When RuTa [Cmcm, No. 63] is calculated with PBEsol+DMFT, the electronic specific heat coefficient Cel/T is 3.214 mJ/(mol K²).

When C4FeHo2 [Ibam, No. 72] is calculated with r2SCAN, the energy above the ground-state hull is 0.0 meV per atom, the DOS(EF) is 0.03 per eV per atom, the unrenormalised electronic heat capacity coefficient is 0.49 mJ/(mol K²), the theoretical density is 8.16 g/cm^3 and the total magnetization excluding 4f moments is 0.00 μB per formula unit.

When GaNiPdRh [F-43m, No. 216] (-2% (001) biaxial strain) is calculated with PBEsol+DMFT, the electronic specific heat coefficient Cel/T is 33.532 mJ/(mol K²).

We ran r2SCAN on GaLa5Pd2 [I4/mcm, No. 140] and found that its energy above the ground-state hull is 27 meV per atom, its crystal binding energy relative to isolated atoms is 4.43 eV atom⁻¹, its DOS(EF) is 0.60 per eV per atom, its unrenormalised electronic heat capacity coefficient is 11.28 mJ/(mol K²) and its theoretical density is 7.12 g/cm^3.

When C4W9 [R32, No. 155] is calculated with r2SCAN, the energy above the ground-state hull is 119 meV per atom, the crystal binding energy relative to isolated atoms is 7.85 eV atom⁻¹, the DOS(EF) is 0.39 per eV per atom, the unrenormalised electronic heat capacity coefficient is 11.8 mJ/(mol K²), the theoretical density is 17.06 g/cm^3 and the ΔHf (incl. SOC) is 0.031 eV atom⁻¹.

We ran PBEsol+DMFT on Co2Ru5(11-20) surface [R-3m, No. 166] (4.0 Å thick) and found that its electronic specific heat coefficient Cel/T is 65.142 mJ/(mol K²).

We ran r2SCAN on Ca4PdPt [P4/mmm, No. 123] and found that its energy above the ground-state hull is 46 meV per atom, its crystal binding energy relative to isolated atoms is 3.66 eV atom⁻¹, its DOS(EF) is 0.28 per eV per atom, its unrenormalised electronic heat capacity coefficient is 3.96 mJ/(mol K²), its theoretical density is 4.51 g/cm^3 and its ΔHf (incl. SOC) is -0.625 eV atom⁻¹.

We ran r2SCAN on Ge2MnZr2 [P4/mbm, No. 127] and found that its energy above the ground-state hull is 73 meV per atom, its crystal binding energy relative to isolated atoms is 5.18 eV atom⁻¹, its DOS(EF) is 0.62 per eV per atom, its unrenormalised electronic heat capacity coefficient is 7.35 mJ/(mol K²) and its theoretical density is 7.06 g/cm^3.

When Cr4AuGaC2 [P-6m2] is calculated with PBEsol+DMFT, the electronic specific heat coefficient Cel/T is 28.384 mJ/(mol K²).

We ran r2SCAN+U on CrCs2F12Mn3 [R-3m, No. 166] and found that its energy above the ground-state hull is 0.0 meV per atom, its DOS(EF) is 0.02 per eV per atom, its unrenormalised electronic heat capacity coefficient is 1.1 mJ/(mol K²) and its theoretical density is 3.99 g/cm^3.

When GaN (P63mc) at ambient pressure is measured, the standard entropy is 36.5 J/(mol K) (powder, 298 K, heat-capacity calorimetry). When GaN (hexagonal, P63mc) at ambient pressure is measured, the linear thermal expansion coefficient is 5.59 10⁻⁶/K (used for in-plane mismatch). When GaN (wurtzite, P63mc) at ambient pressure is measured, the heat capacity is 35.3 J/(mol K) (300 K). We ran r2SCAN on zincblende gallium(III) nitride (GaN) [F-43m, No. 216] (under an applied pressure of 6 GPa) and found that its average linear thermal expansion coefficient at 300 K is 2.935 ppm/°C, its Grüneisen γ(300 K) is 0.760, its heat capacity at constant pressure (300 K) is 34.32 J/(mol K) and its entropy S at T = 298.15 K is 31.20 J/(mol K).

When olivine GeMn2S4 is calculated with r2SCAN, the phonon contribution to the entropy (T = 50 K) is 18.9 J/(mol K), the phonon contribution to the entropy (T = 100 K) is 65.1 J/(mol K), the phonon contribution to the entropy (T = 200 K) is 148.4 J/(mol K), the phonon contribution to the entropy (T = 298 K) is 208.6 J/(mol K), the phonon contribution to the entropy (T = 600 K) is 324.8 J/(mol K) and the phonon contribution to the entropy (T = 1000 K) is 412.3 J/(mol K).

When TiSi2 (face-centred orthorhombic, Fddd) is measured, the Sommerfeld coefficient is 3.36 mJ/(mol K²) (single crystal, low-temperature heat capacity). When C49 TiSi2 [Cmcm] is calculated with PBEsol+DMFT, the electronic specific heat coefficient Cel/T is 1.812 mJ/(mol K²).

We ran r2SCAN on Mo3S3Br [R-3] and found that its energy above the ground-state hull is 11 meV per atom, its crystal binding energy relative to isolated atoms is 4.68 eV atom⁻¹, its DOS(EF) is 0.63 per eV per atom, its unrenormalised electronic heat capacity coefficient is 10.36 mJ/(mol K²) and its theoretical density is 5.53 g/cm^3.

We ran r2SCAN on AgGe3La2Ni4 [P-4m2, No. 115] and found that its energy above the ground-state hull is 39 meV per atom, its crystal binding energy relative to isolated atoms is 4.65 eV atom⁻¹, its DOS(EF) is 0.68 per eV per atom, its unrenormalised electronic heat capacity coefficient is 16.0 mJ/(mol K²) and its theoretical density is 7.98 g/cm^3.

We ran r2SCAN on LaTa2Ir2 [I4/mmm] and found that its energy above the ground-state hull is 0.0 meV per atom, its crystal binding energy relative to isolated atoms is 7.50 eV atom⁻¹, its DOS(EF) is 0.64 per eV per atom, its unrenormalised electronic heat capacity coefficient is 7.50 mJ/(mol K²), its theoretical density is 13.83 g/cm^3 and its ΔHf (incl. SOC) is -0.699 eV atom⁻¹.